Formula	Symmetry	Case	Method	Remark	Result	measured
La4SiAs2S	P2/m	-	r²SCAN+rVV10	-	plasma energy ħω_p 1.61 eV; root-mean-square Fermi velocity 4.87 ×10⁵ m/s; ρ·λ 95.3 ×10⁻¹⁶ Ω m²; minimum unscreened plasma frequency 1.40 eV; ω_p,max 1.79 eV; resistivity scaling figure of merit ρλ for the best axis 75.7 ×10⁻¹⁶ Ω m²	-
RbBa2ReN4 (rubidium barium rhenium nitride)	P21	-	r²SCAN	-	C44 24.9 GPa; C55 23.3 GPa; C66 10.4 GPa; C15 10.9 GPa; C25 -8.0 GPa; C35 -3.8 GPa	-
NiGaF6 (nickel gallium fluoride)	R-3	-	r²SCAN+U	-	ω_max 648 1/cm; highest zone-centre LO frequency 641 1/cm; phonon band center 309 1/cm; Debye temperature from the mean lattice vibrational frequency 592 K; largest phonon band gap 21 1/cm; vibrational zero-point energy 57.4 meV/atom	-
Ta-Rh compound TaRh3	R-3m	-	r²SCAN	-	Ta 5d orbital occupancy per atom 3.8; centroid of the occupied Ta 5d PDOS (E_F = 0) -3.16 eV; Rh 4d orbital occupancy per atom 8.2; centroid of the occupied Rh 4d PDOS (E_F = 0) -3.06 eV	-
SrCd4O5 (strontium cadmium oxide)	I4/m	-	r²SCAN shifted to the HSE06 gap	-	refractive index in the long-wavelength limit 2.16; high-frequency dielectric constant 4.69; index of refraction n for 589 nm light 2.28; long-wavelength refractive-index anisotropy 0.014; refractive-index anisotropy at 589 nm 0.004; absorption threshold for vertical transitions at α = 1 μm⁻¹ 2.69 eV	-
HfZrO4 (hafnium zirconium oxide)	Pc	yttrium–yttrium defect pair (Y_{Zr}–Y_{Hf}), ordered alloy structure	PBE0	-	binding energy for (Y_{Hf}–Y_{Zr})⁰ formed from Y_{Hf}⁰ + Y_{Zr}⁰ (isolated defects minus complex) 0.53 eV; binding energy for (Y_{Hf}–Y_{Zr})²⁻ formed from Y_{Hf}⁻ + Y_{Zr}⁻ (isolated defects minus complex) -0.12 eV	-
BeZnS2 (beryllium zinc sulfide)	Cm	-	PBEsol	-	bulk elastic modulus 87 GPa	-
Sc-Mg-Pt-Zn compound ScMgPtZn	F-43m	-	r²SCAN	-	partial DOS of Sc 3d states at E_F per eV and Sc atom 0.95; partial DOS of Pt 5d states at E_F per eV and Pt atom 0.19; partial DOS of Zn 3d states at E_F per eV and Zn atom 0.011	-
VCo2B4 (vanadium cobalt boride)	Immm	-	r²SCAN	-	calculated band gap 0.00 eV	-
Mg2MnTe3	Cc	-	r²SCAN+rVV10	-	heat of formation -0.86 eV per atom	-
Cu2GeS3	Fdd2	-	HSE12s	-	calculated band gap 1.31 eV	Cu2GeS3 (Cc): band gap 1.65 eV (powder, 295 K, quantum-efficiency edge)
Fe-Pt-Ni compound FePtNi14	Amm2	biaxially strained by -2.25% in the (100) plane	r²SCAN	-	calculated band gap 0.00 eV	-
β-Ca(BH4)2	P42/m	-	r²SCAN	-	energy above the convex hull 9 meV/atom; cohesive energy per atom 3.41 eV per atom; density 1.19 g/cm3	Ca(BH4)2 (phase not stated): density 1.069 g/cm³
beta-BaCu4S3	-	-	HSE06+SOC	-	intrinsic Seebeck coefficient at 600 K with DOS scattering -460 μV/K; intrinsic Seebeck coefficient at 900 K with DOS scattering -330 μV/K	-
(100)-oriented tetragonal SrHfO3 surface	-	terminated by O over SrHfO, from the bulk band edges	HSE06	-	surface IP 7.18 eV	-
Cr2Cu5Ni	I4/mmm	on the lattice of Cr2Co5Ni	PBEsol+DMFT	-	maximum PM-phase persistent d-shell moment 3.933 μ_B; highest instantaneous on-site magnetic moment of the d electrons 4.077 μ_B	-
La4Se3S3	Pm	(1,1) superlattice	PBEsol	-	average distance from Se to its 4 nearest neighbors 2.983 Å; average distance from S to its 4 nearest neighbors 2.960 Å	-
AgCuCdSnSe4	I-4	In on Cd's site	HSE06	-	(0/+) charge transition level above the VBM 0.61 eV; (0/+) charge transition level below the CBM 0.00 eV	-
TaIrSi (tantalum iridium silicide)	F-43m	-	r²SCAN	-	calculated E_g^dir (with SOC) 1.74 eV	-
Yb-Au-Bi compound YbAuBi	P63mc	-	r²SCAN	-	rms Fermi velocity √⟨v_F²⟩ 0.32 ×10⁶ m/s; DOS at E_F summed over both spin channels 0.29 per eV per atom; dimensionless electron–phonon coupling (EPC) strength λ 0.27; electron–phonon transport coupling constant λ_tr 0.27; energy below which phonons contribute 50% of the transport coupling constant λ_tr 5.1 meV; energy below which phonons contribute half of the electrical resistivity at 77 K 4.8 meV	-
In3Ga4SbAs6	Cm	-	r²SCAN	-	heat of formation -0.37 eV per atom	-
SrRh2As2	P21/c	(001) surface, 4.2 Å film	r²SCAN	-	work function 4.59 eV	-
Dy2O2(SO4)	C2/c	-	r²SCAN	-	first moment of the normalized dysprosium partial phonon density of states 137 1/cm; first moment of the normalized sulfur partial phonon density of states 700 1/cm; first moment of the normalized oxygen partial phonon density of states 495 1/cm	-
Cu2BeSiS4	I-42m	-	HSE06	-	calculated band gap 2.76 eV	-
B3Al4As6P	Imm2	-	HSE06	-	calculated direct band gap 1.087 eV	-
Ni5SbSe2	I4/mmm	-	r²SCAN+rVV10	-	exfoliation energy per unit area 30.6 meV/Å²; exfoliation energy E_exf 52 meV/atom; monolayer DOS at E_F 0.63 per eV per atom; work function of the layer 4.84 eV; vertical distance between the top and bottom atoms of a layer 6.39 Å	-
Fm-3m Ag(111) on R-3m Sb(0001)	-	-	r²SCAN+rVV10	-	work of separation (WoS) 1.02 J m⁻²; d_min (film–substrate) 2.70 Å; contact potential difference 0.251 eV	-
YTiTaO6 (yttrium titanium tantalum oxide)	P21/c	-	r²SCAN	-	vibrational frequency with the highest IR intensity 529 1/cm; integrated molar absorption coefficient of the strongest IR band 1107 km/mol; total infrared intensity 11634 km/mol; highest polar LO phonon frequency 860 1/cm	-
C16H15NO2S	P-1	-	r²SCAN+rVV10	-	density-of-states mass of conduction electrons 12 m_0; 300 K effective density of conduction-band states N_C 1.1e+21 cm⁻³; energy offset of the second conduction band from the first 0.07 eV; hole effective mass m_p* 13 m_0; valence-band density-of-states effective mass 9.8 m_0; 300 K effective density of valence-band states N_V 7.7e+20 cm⁻³	-
BiPS4	Ibca	r2SCAN+rVV10 optimized structure	DD-RSH-CAM with spin-orbit coupling	-	calculated band gap 2.16 eV	-
Cs2Pt3Se4 (cesium platinum selenide)	Fmmm	electrons as charge carriers	HSE06+SOC	-	600 K Seebeck coefficient when doped to 1e+18 carriers per cubic centimeter -708 μV/K; 600 K Seebeck coefficient when doped to 1e+19 carriers per cubic centimeter -510 μV/K; 600 K Seebeck coefficient when doped to 1e+20 carriers per cubic centimeter -314 μV/K; 600 K Seebeck coefficient when doped to 1e+21 carriers per cubic centimeter -124 μV/K	-
Sr2NF	Fd-3m	mobile holes (h⁺)	HSE06+SOC	The holes are so heavy that they may hop rather than move in bands, which the calculation assumes	900 K Seebeck coefficient when doped to 1e+18 carriers per cubic centimeter 935 μV/K; 900 K Seebeck coefficient when doped to 1e+19 carriers per cubic centimeter 737 μV/K; 900 K Seebeck coefficient when doped to 1e+20 carriers per cubic centimeter 539 μV/K; 900 K Seebeck coefficient when doped to 1e+21 carriers per cubic centimeter 343 μV/K	-